DFT results

Task: estimate the r²SCAN result for NbVMo (space group I4mm).
Answer: lowest optical phonon at the zone centre (negative if imaginary) 190.0 cm⁻¹

Task: estimate the GW (G0W0@r²SCAN) result for AsHgO4Zn (space group P-1) (start: r²SCAN).
Answer: calculated band gap 4.4 eV

Task: estimate the PBEsol result for 6H-CSi (-1.5% uniaxial deformation along [0001]) (remark: without LO-TO splitting).
Answer: top optical phonon 958 cm-1
Experiment gives unstrained CSi (3-layer polytype, F-43m) a highest zone-centre phonon of 795 cm⁻¹ (Raman).

Q: What does r²SCAN+rVV10 give for I2Te2Zn3 (space group Fmm2)?
A: The net moment is 0.0 μB/atom.